First-principles data

Formula & Space group & Case & Method & Remark & Result & experimental value \\
\hline
platinum(II) sulfide & P4_2/mmc, #131 & under 5 GPa pressure & PBEsol & - & volume 17.7 Å³ per atom & PtS (P42/mmc) at ambient pressure: volume 18.36 Å³/atom (diffraction) \\
LaCu4Ga2 & I4/mmm, #139 & - & r2SCAN & - & volume 15.6 Å³ per atom & - \\
Cu2RhAg & P3m1, #156 & - & PBEsol & - & lowest optical phonon at the zone centre (negative if imaginary) 66.46 cm⁻¹; resistivity from phonons at 300 K (in the basal plane) 9.145 μΩ cm; resistivity from phonons at 300 K (along c) 13.97 μΩ cm; electron-phonon coupling constant λ 0.306; electrons' mean free path at 300 K 10.08 nm & - \\
NbMo3N4 & P-6m2, #187 & - & MACE-MPA-0 (machine-learned potential) & - & lowest optical phonon at the zone centre (negative if imaginary) 96.00 cm⁻¹ & - \\
Li3Cu2SbO6 & C2/m, #12 & - & r2SCAN & - & volume 9.7 Å³ per atom & - \\
BaCu2 & P6/mmm & - & PBE & - & magnetic moment 0.00 μB per atom & - \\
Li2AlSn & P4/mmm, #123 & - & r2SCAN & - & width of the hyperbolic range of photon energy 0.00 eV; chroma C* 8; lightness L* 85; redness a* 2; yellowness b* 8; least plasma energy over polarisations 6.10 eV & - \\
CaBiH & P4/nmm, #129 & - & r2SCAN & - & density 6.17 g/cm³; energy above competing phases 98 meV/atom; cohesive energy 2.82 eV/atom; states at Fermi level 0.17 per eV per atom & - \\
NaAg2HS2 & P3m1, #156 & start: r²SCAN & GW (G0W0@r2SCAN) & - & calculated band gap 1.47 eV & - \\
BiSbMnFeO6 & R3, #146 & - & PBEsol & - & magnetic moment 0.70 μB per atom & - \\
BaFeO3 & C2/m, #12 & - & r2SCAN & the magnetic order is undecided & largest atomic moment 3.69 μB; magnetisation 0.00 T & BaFeO3 (cubic perovskite, Pm-3m): saturation moment per atom 0.7 μB (powder, in a saturating field, magnetisation) \\
wurtzite ZnO & P63mc & +2.25% uniaxial strain along [0001], other dimensions held & MACE-MPA-0 (machine-learned potential) & - & lowest optical phonon at the zone centre (negative if imaginary) 93.07 cm⁻¹ & - \\
Gd2MnO5 & C2/m, #12 & - & PBE & - & density 7.02 g/cm³; energy above competing phases -28 meV/atom; cohesive energy 6.22 eV/atom & - \\
SrHgTi2O6 & Pmc2_1, #26 & - & r2SCAN & without LO-TO splitting & highest zone-center phonon 799 cm⁻¹ & - \\
iron(III) sulfide & Cmc2_1, #36 & - & r2SCAN & - & largest atomic moment 3.33 μB; magnetisation 0.00 T; lead of parallel spins over the best other order -568 meV per magnetic atom & - \\
Mn2B & P-62m & - & r2SCAN & - & density 6.95 g/cm³; cohesive energy 4.43 eV/atom; states at Fermi level 0.457 per eV per atom & Mn2B (phase not stated): density 7.2 g/cm³ \\